Calculations on AuCl2 (P-1) with r2SCAN+rVV10 shifted to the HSE06 gap yield a calculated onset above band gap of 0.40 eV, an onset of direct absorption at 10 per μm of 1.84 eV and an efficiency of an ideal solar cell 0.5 μm thick by direct absorption of 19.7 %. With r2SCAN+D4, we obtain for MoTe2 (P21/m, No. 11) a formation energy of -0.30 eV/atom. In experiments on MoTe2 (P21/m), the formation enthalpy is -84 kJ/mol (powder, 298.15 K, quoted from O'Hare and Hope).